At the DFT-LDA level, B1 zirconium nitride (at 2.5 GPa) shows a theoretical electronic band gap of 0.0 eV. As measured, ZrN (Fm-3m) at ambient pressure has a band gap of 0 eV (a metal, no gap).

According to PBEsol, from the optical spectrum, Sc2Au (space group Pnma) (wavelength: 633, thickness: 10) has a Drude plasma frequency of 2.04 eV.

At the GGA-PBEsol level, monoclinic lanthanum lutetium oxide (space group P21/m) shows a mean Lu-site bond distance (CN = 7) of 2.332 Å.

According to r²SCAN, orthorhombic BaCuInSe3 (space group Cmcm) has a me* of 0.16 m0.

According to HSE, orthorhombic Sr2HfTe4 (space group Pbam) has a theoretical electronic band gap of 1.0 eV.

According to r²SCAN, UVS3 (space group Pnma) has a theoretical density of 6.49 g/cm³.

At the r2SCAN+rVV10 level, hexagonal CsHgBi (space group P63/mmc) shows a heat of formation of -0.4 eV/atom.

According to PBEsol+DMFT at 600 K, trigonal Na2La2Fe2Cl3 (space group P-3m1) (double counting: following, kelvin: 600) has a share of the density of states projected onto magnetic ions at the poorer gap edge in dynamical mean-field theory (0 if there is no gap or a wide band sets it) of 0.0 %.

At the r2SCAN+D4 level, Nb3SeBr5 (space group P-1) (no spin) shows a heat of formation of -1.0 eV/atom.

According to HSE, Cs3SrTlSn3 (space group Cc) has a theoretical direct gap Eg^dir of 0.87 eV.

At the MACE-MPA-0 (machine-learned potential) level, trigonal CaGaSiH (space group P3m1) (+3% biaxial strain in the (0001) plane, other dimensions held) shows a lowest zone-centre optic mode frequency (negative when imaginary) of 127.2 cm⁻¹.

At the HSE level, trigonal TlGeSbTe3 (space group P3m1) shows a theoretical electronic band gap of 0.6 eV.

According to GGA-PBEsol, hexagonal MoRu3 (space group P-6m2) has an average DOS within approximately ±0.2 eV of the Fermi level of 0.940 states/eV per atom, an average band velocity magnitude at EF of 4.817 10⁵ m/s, an orientationally averaged unscreened plasma frequency of 7.057 eV, a Drude plasma frequency for light polarized in the basal plane of 7.327 eV, an unscreened plasma frequency along c of 6.483 eV and an orientationally averaged ρλ figure of merit of 5.540 10⁻¹⁶ Ω m².

According to PET-OMAD-S (machine-learned potential), L10 titanium aluminide (at 6 GPa) has a G_VRH of 69.39 GPa, an isotropic Young's modulus in the Voigt–Reuss–Hill (VRH) scheme of 176.6 GPa, an elastic tensor component C11 of 201.8 GPa, an elastic tensor component C12 of 73.59 GPa, an elastic tensor component C13 of 106.5 GPa and an elastic tensor component C33 of 189.1 GPa. Experiment gives TiAl (L1_0 (gamma), P4/mmm) at ambient pressure a Young's modulus of 174.1 GPa (polycrystal, 298 K, single-phase, composition off-stoichiometric, electropolished, tensile test). Experiment gives TiAl (γ, P4/mmm) at ambient pressure a shear modulus of 70.1 GPa.

According to r²SCAN, orthorhombic SrMn2O4 (space group Ama2) has a heat of formation of -2.4 eV/atom.

At the r²SCAN level, monoclinic AlRhO3 (space group C2/m) shows a theoretical density of 5.60 g/cm³, an energy above the convex hull of competing phases of 72 meV atom⁻¹ and an E_coh of 5.54 eV/atom.

According to r²SCAN, tetragonal MgCoSi (space group P4122) (no spin) has a theoretical density of 4.66 g/cm³, an E_coh of 3.92 eV/atom and a total DOS at the Fermi energy of 0.691 per eV per atom.

At the GGA-PBE level, cubic Ti3Sb shows a shear modulus of 24 GPa and an E-modulus of 67 GPa.

At the r2SCAN+rVV10 level, hexagonal HfAuAl (space group P63/mmc) shows a main component Vzz of the aluminum EFG tensor of 3.80 10²¹ V/m², a ηQ(Al) of 0.00 and a highest ²⁷Al NQR frequency of 4.05 MHz.

According to HSE, orthorhombic In2WO6 (space group P21212) has a theoretical direct gap Eg^dir of 4.14 eV.

According to DFT-LDA, trigonal GaBP2 (space group P3m1) has an average volume per atom of 15 Å3/atom.

At the r²SCAN level, orthorhombic molybdenum pentoxide (space group Cmmm) shows a theoretical density of 4.94 g/cm³, an E_coh of 5.71 eV/atom and a total DOS at the Fermi energy of 0.166 per eV per atom.

At the rev-vdW-DF2 level, Zn2OF2 (space group R3m) shows a net magnetic moment μ of 0.0 μB/atom.

At the r²SCAN level, triclinic NiMn2TaO6 (space group P1) shows a theoretical density of 6.86 g/cm³.